r²SCAN+rVV10 predicts that Bi2MgNa2Sr (Pmc21) has an energy above hull of 0.0 meV/atom, a cohesive energy of 2.58 eV/atom, a density of 5.19 g/cm³ and a formation energy with spin-orbit coupling of -0.707 eV/atom.

B3LYP gives Ni3O6Te (R3) a spin moment of Ni of 1.69 μB. Measurements on it find an ordered moment of 1.93 μB (for Ni, taken as equal on the three Ni sites, at 1.5 K, by neutron diffraction, on a powder).

the study of a defect (r²SCAN, against HSE06's band edges) gives interstitial Cl in SnS2 (Fd-3m) a defect's formation energy in mid-gap, under the growth that favours it of 1.65 eV and an interstitial's formation energy in mid-gap, from its element of 0.45 eV.

r²SCAN+U gives V4O9 (Cmmm) a nearest neighbours (V–O) of 1.67 Å.

DFT (r2SCAN) gives Ni2Ti3V (Pmma) a nearest neighbours (Ti–Ni) of 2.50 Å and a nearest neighbours (Ti–V) of 2.63 Å.

r²SCAN+rVV10 gives C7H6N2S (P21/m) a distance to the next valence band of 0.00 eV.

DFT (r2SCAN) predicts that CaMg5P4 (P-3m1) has an electrons per atom (filled shells, P 3p) of 5.0 and a band centre from the valence band top (filled shells, P 3p) of -2.10 eV.

DFT (r2SCAN) gives O4Pb3 (Pbam) an energy of formation of -1.13 eV/atom. In the lab, O4Pb3 (P42/mbc) shows a formation enthalpy of -718.4 kJ/mol (298.15 K).

DFT (r2SCAN) predicts that CaGe2Zn6 (P4/mmm) has a plasma frequency of 5.92 eV, a rms Fermi velocity of 10.5 ×10⁵ m/s, a resistivity times mean free path of 15.4 ×10⁻¹⁶ Ω m², a lowest plasma frequency of 5.72 eV, a highest plasma frequency of 6.30 eV and a resistivity times mean free path along best axis of 14.3 ×10⁻¹⁶ Ω m².

r²SCAN+SOC gives In2MgNiRh4 (P4/mmm) an orbital moments (spins along c, Ni) of 0.096 μB and an orbital moments (spins along a, Ni) of 0.096 μB.

DFT (r2SCAN) predicts that Ge4PtRh3Sr2 (P-4m2) has an absorption of a small sphere in water (400 to 700 nm) of 27 μm²/μm³ and an absorption of a small sphere in water (700 to 1350 nm) of 4.7 μm²/μm³.

HSEsol gives IrO4Pt (Cmmm) (remark: doubtful: the cells may be in different spin or electronic states, so their differences needn't come from the stated change) a calculated band gap of 0.00 eV.

DFT (r2SCAN) gives AgSc4 (I4/mmm) a nearest neighbours (Sc–Ag) of 2.95 Å and a nearest neighbours (Sc–Sc) of 3.27 Å.

DFT (r2SCAN) predicts that BaFeSn3 (I4mm) has a net moment of 0.00 μB/atom.

DFT-PBEsol gives S4SnZr (I-4) a density of 3.355 g/cm³, a mean distance to the nearest neighbour of 2.409 Å, a lattice constant a of 5.650 Å, a lattice constant c of 10.49 Å and a mean distance from S to its 2 nearest neighbours of 2.410 Å.

DFT (r2SCAN) predicts that Fe4RhZr5 (P4/mmm) has a nearest neighbours (Zr–Fe) of 2.74 Å and a nearest neighbours (Zr–Rh) of 2.84 Å.

r²SCAN+rVV10 shifted to the HSE06 gap gives Er2K3LaSe6 (C2/m) a refractive index at 589 nm (perpendicular to the ab plane) of 2.29, a refractive index at 589 nm (along b) of 2.46 and a refractive index at 589 nm (along a) of 2.46.

r²SCAN+U predicts that ClF4Pu2 (R-3m) has an absorption of a small sphere in water (400 to 700 nm) of 1.6 μm²/μm³ and an absorption of a small sphere in water (700 to 1350 nm) of 0.39 μm²/μm³.

DFT (r2SCAN) gives KO3PtSr (C2/m) a states at Fermi level with spin-orbit coupling of 0.49 per eV per atom.

r²SCAN+rVV10 predicts that Ba2Bi3La4N2 (I4/mmm) has a bulk modulus of 52 GPa.

DFT (r2SCAN) gives MoO6Tl2 (C2/c) a density of 8.20 g/cm³, an energy above competing phases of 5 meV/atom and a cohesive energy of 4.34 eV/atom.

r²SCAN+rVV10 predicts that Ba3Mo2O9 (R-3c) has a shear modulus of 34 GPa and a Young's modulus of 90 GPa.

DFT (r2SCAN) predicts that LaAg3S3 (R-3) has a hole mass (in the ab plane) of 1.2 m_e and a hole mass (along c) of 1.9 m_e.

r²SCAN+U gives Bi2CoMnO6 (R3) a largest atomic moment of 2.77 μB, a magnetisation of 0.58 T and a lead of parallel spins over the best other order of 18 meV per magnetic atom.